Simulation summary

crystal	symmetry	system	measured	functional	remark	result
anatase TiO2	I41/amd, tetragonal	-	smallest direct gap 3.98 eV (anatase, experiment quoted from earlier work)	HISS	-	calculated minimum direct band gap 4.765 eV
Cs4LaAc3S8	R-3m, rhombohedral	-	-	r²SCAN+rVV10 shifted to the HSE06 gap	-	refractive index extrapolated to infinite wavelength 2.09; ε∞ 4.35; n(589 nm) 2.17; Δn (long-wavelength limit) 0.068; double refraction for 589 nm light 0.083; Abbe no. 16
ScHf2B6	P-31m	W substituting for Hf, 1 in 12	-	DFT (PBEsol)	doubtful	589 nm reflectivity 47.95 %; extinction coefficient κ (λ = 589 nm) 2.443
Cu2TiS3	C2/m, monoclinic	-	-	r²SCAN + SOC	The undoped crystal's own electrons and holes change the coefficient by 10 μV/K or more up to 10¹⁹ per cm³ at 600 K and up to 10²⁰ at 900 K, and the second set's often at heavier doping and lower temperature too. Those values hang on the gap, and on giving electrons and holes the same relaxation time. r2SCAN usually makes a gap too narrow	undoped σ/τ along the least conducting axis at room temperature 0.0011 ×10¹⁸ per Ω m s; undoped σ/τ along the least conducting axis at 600 K 0.11 ×10¹⁸ per Ω m s; undoped σ/τ along the least conducting axis at 900 K 0.58 ×10¹⁸ per Ω m s